First-principles data

YZnPO [R-3m] by r2SCAN => highest hole effective mass in any crystal direction 5.148 mₑ, vertical energy spacing from the valence band edge to the next band below 0.00 eV, heavier-carrier mean m* 0.87 mₑ
Cr₂F₅ [C2/c] by r2SCAN+U => largest atomic magnetic moment 3.06 Bohr magnetons, saturation magnetization 0.00 T, energy change from FM to the most stable non-FM ordering -9 meV per magnetic atom; vs experimental value: ordered moment 2.66 μB (for Cr, 2 K, neutron powder diffraction)
CuAu-ordered Ga₀.₅Al₀.₅As [P4̄m2], (110) plane strained biaxially by +1.2% by HSE06 => theoretical direct band gap 1.745 eV
MgPd2Ga [Fm-3m] by PBEsol => volume 14.7 Å3/atom
cubic RhSi [P2₁3] by r2SCAN => transport spin polarisation Pt (negative for minority spin) 0.0 %
Ta₃O₇F [Pmma] by r2SCAN+rVV10 (remark: without LO-TO splitting) => highest Γ-point phonon frequency 956 cm^-1
AlGaInAs₃, (010)-cut slab, ~10 Å thick ({100} of the parent tetragonal lattice) by PBE+D3 => E_vac − E_CBM 4.15 eV
K₃Be₄P₅O₁₈ [P2₁2₁2] by HSE06, on the structure from r2SCAN+rVV10, of the electrons alone, at long wavelengths => refractive index from the HSE06 hybrid functional 1.482, optical birefringence from the HSE06 hybrid functional 0.009
Mn2CoCuGe2 [P-6m2] by MACE-MPA-0 (machine-learned potential) => modulus of rigidity (Hill average) 54.11 GPa, polycrystalline Young's modulus (Hill) 140.9 GPa, single-crystal elastic constant C11 237.4 GPa, single-crystal elastic constant C12 116.5 GPa, single-crystal elastic constant C13 55.34 GPa, single-crystal elastic constant C33 171.8 GPa
wurtzite MgTe [P6₃mc], (0001) plane strained biaxially by -2.4% by GW (G0W0 from PBEsol) => theoretical direct band gap 3.670 eV; vs experimental value: unstrained MgTe (β, wurtzite, P63mc): band gap 3.49 eV (direct)
Ir₂CaSi₂ [I4/mmm] by r2SCAN+rVV10 => solar absorption efficiency of a flat surface 49 %, ωp,mid/ωp,max (principal values) 0.81, ⟨σ_abs⟩/V over the 400–700 nm band for a small sphere in H₂O 19.7 μm² per μm³
MnNi₃Li₃O₈ [C2/m] by r2SCAN (remark: the magnetic order is undecided) => largest atomic magnetic moment 2.52 Bohr magnetons, saturation magnetization 0.00 T, magnitude of the spin polarization at the Fermi level 100 %, energy change from FM to the most stable non-FM ordering -3 meV per magnetic atom
AlCuTi [I4mm] by r2SCAN => bulk elastic modulus 134 GPa
CuNa₂H₄ [I4/mmm] by r2SCAN => crystal density 2.65 g/cm³, crystal binding energy relative to isolated atoms 2.30 eV per atom, total DOS at the Fermi energy 0.179 per eV per atom
MoSe₂, two-dimensional structure, two monolayers stacked with a 180° twist, selenium over hollow sites by LDA => E_vac − E_CBM 4.15 eV
CoOsS4 [P21/c] by r2SCAN => crystal density 7.14 g/cm³, energy above the lowest-energy combination of other phases 10 meV per atom, crystal binding energy relative to isolated atoms 4.58 eV per atom, total DOS at the Fermi energy 0.18 per eV per atom